r²SCAN+rVV10 run on C3H8ON2 (space group P21212) finished: electron effective mass = 1.10 m₀
DFT (PBEsol) run on majindeite (Mg2Mo3O8), Ta replacing Mo (Ta(Mo)), 1 in 6 (remark: doubtful: this method may have relaxed the cell to another structure than the given one) finished: N(E) within ~0.4 eV of EF = 0.161 states/eV per atom
DFT (PBEsol) run on triclinic Cs2Hg3Hf2S8 (space group P-1) finished: arithmetic mean of the Voigt and Reuss shear moduli = 7.86 GPa, polycrystalline Young's modulus (Hill) = 20.36 GPa, Poisson's ratio νH in the Hill approximation = 0.295, longitudinal sound velocity vl (polycrystalline) = 2.165 km/s, polycrystalline transverse sound velocity = 1.168 km/s
r²SCAN+rVV10 run on orthorhombic SrPtBi3 (space group Pmn21) finished: (ρλ)_max (worst transport axis) = 26.8 ×10⁻¹⁶ Ω m²
r2SCAN meta-GGA run on tetragonal SmRu2Si2 (space group I4/mmm) finished: formation energy from the elements = -0.97 eV atom⁻¹
r²SCAN+rVV10 run on MgSe2(100) with a cubic C(100) overlayer finished: shortest interatomic distance across the interface = 1.96 angstrom
r2SCAN meta-GGA run on orthorhombic Sr3VN3 (space group Cmcm) finished: mean force-constant self-term for Sr = 100 N/m, mean force-constant self-term for V = 457 N/m, mean force-constant self-term for N = 166 N/m
HSE06 + spin-orbit coupling run on orthorhombic BaZnZr2N4 (space group Cmcm), hole carriers finished: S (300 K, doping 1e+18 cm⁻³) = 605 μV K⁻¹, S (300 K, doping 1e+19 cm⁻³) = 408 μV K⁻¹, S (300 K, doping 1e+20 cm⁻³) = 216 μV K⁻¹, S (300 K, doping 1e+21 cm⁻³) = 71 μV K⁻¹
r2SCAN meta-GGA run on interface between RhSi and Si(110), with Pd segregation finished: γ_int = 0.87 J m⁻²
r2SCAN meta-GGA run on cubic Mn2Al3 (space group P4132), (100) facet, outermost layer Al, subsurface Mn finished: γ_avg = 1.53 J m⁻², azimuthally averaged mean surface stress (tensile > 0) = 1.0 N/m
r2SCAN meta-GGA run on monoclinic Ga2S2Se (space group Cc), -2% biaxial strain in the (001) plane (remark: without LO-TO splitting) finished: highest Γ-point phonon frequency = 402 1/cm
r2SCAN meta-GGA run on scheelite-type scandium vanadate finished: calculated Eg = 2.77 eV [experiment: ScVO4 (I41/amd): optical gap = 3.49 eV (77 K, lowest band of the luminescence excitation spectrum)]
HSE06 + spin-orbit coupling run on chalcopyrite MgSnAs2 (space group I-42d), conduction-band electrons finished: S (600 K, doping 1e+18 cm⁻³) = -294 μV K⁻¹, S (600 K, doping 1e+19 cm⁻³) = -126 μV K⁻¹, S (600 K, doping 1e+20 cm⁻³) = -69 μV K⁻¹
r²SCAN+U run on monoclinic Cu3Mn5Cl16 (space group Cm) finished: per-atom electron population of the occupied Cu(3d) states = 9.4, DOS-weighted average of E − E_VBM over occupied Cu 3d states = -2.58 eV, per-atom electron population of the occupied Mn(3d) states = 5.2, DOS-weighted average of E − E_VBM over occupied Mn 3d states = -3.06 eV, per-atom electron population of the occupied Cl(3p) states = 5.6, DOS-weighted average of E − E_VBM over occupied Cl 3p states = -2.86 eV
r2SCAN meta-GGA run on monoclinic ZrNi3As2 (space group C2/m) finished: volume = 13.9 Å3/atom
r²SCAN+rVV10 run on C9H11NO6S (space group P-1) finished: NN O–S separation = 1.46 angstrom
r²SCAN+rVV10 run on KBaVS4 (space group P21/m) finished: zz component of the K electric-field-gradient tensor in its principal axis system = 0.56 ×10²¹ V/m², asymmetry parameter of the electric field gradient at K = 0.68, magnitude of the K quadrupole coupling constant = 0.823 MHz, highest NQR transition frequency for K = 0.442 MHz, zz component of the Ba electric-field-gradient tensor in its principal axis system = -6.34 ×10²¹ V/m², asymmetry parameter of the electric field gradient at Ba = 0.67
r2SCAN meta-GGA run on orthorhombic SrPtZn2Ge (space group Imm2) finished: average Bader volume per Sr atom = 18.4 Å³, average Bader volume per Pt atom = 25.5 Å³, average Bader volume per Zn atom = 16.8 Å³, average Bader volume per Ge atom = 21.2 Å³
r²SCAN+rVV10 run on monoclinic CsCdInI4 (space group P21/m) finished: average partial charge on cesium by Bader partitioning = 0.84 e, average partial charge on cadmium by Bader partitioning = 0.79 e, average partial charge on indium by Bader partitioning = 0.65 e, average partial charge on iodine by Bader partitioning = -0.57 e
r2SCAN meta-GGA run on tetragonal Hf4GaGe (space group I422) finished: ρ (I ∥ a) at 300 K = 44 uOhm cm, ρc(300 K) = 20 uOhm cm
PBEsol+D3(BJ) run on triclinic Cs2CdPbO4 (space group P-1) (remark: doubtful: it includes the strain energy of another functional's geometry) finished: ΔE vs. P2/m order = -6.103 meV per atom
DFT (PBEsol) run on InGa4AsBi4 (space group R3m) finished: lowest q = 0 optical phonon frequency ν_opt (minus sign if imaginary) = 19.62 1/cm
r2SCAN meta-GGA run on hexagonal ZrRuRhAl (space group P63mc) finished: ρ_calc = 8.15 g/cm3, E_hull (compound itself excluded from the hull) = 343 meV per atom, cohesive energy Ec = 5.88 eV atom⁻¹, density of states at the Fermi level = 1.16 per eV per atom
r2SCAN meta-GGA run on SrMg4In15 (space group P4/mmm) finished: ε2^inter(3 eV) = 5.2, ε2^inter(5 eV) = 1.4